C5H5BrClN (Pca21, 52 atoms per cell, 297 K, X-ray diffraction) by measurement -> volume of the conventional unit cell 670.5 Å³
SiC (6H, P63mc, Z = 6) by measurement -> volume of the conventional unit cell 123.3 Å³
NaF (fcc, Fm-3m, 8 atoms per cell, 0 K, extrapolated from room temperature to static limit, zero-point motion removed) by measurement -> volume of the conventional unit cell 96.07 Å³
PaC (NaCl type, Fm-3m, 8 atoms per cell) by measurement -> volume of the conventional unit cell 129.6 Å³
V5Si3 (D8_8, P63/mcm, Z = 2) by measurement -> volume of the conventional unit cell 212.1 Å³
Ag2MoO4 (spinel (H1_1), Fd-3m, 56 atoms per cell) by measurement -> volume of the conventional unit cell 807.5 Å³
Na (bcc, Im-3m, 2 atoms per cell) by measurement -> volume of the conventional unit cell 78.99 Å³
K4BeP2 (R-3m, hexagonal axes, Z = 3, structure determination) by measurement -> volume of the conventional unit cell 679.6 Å³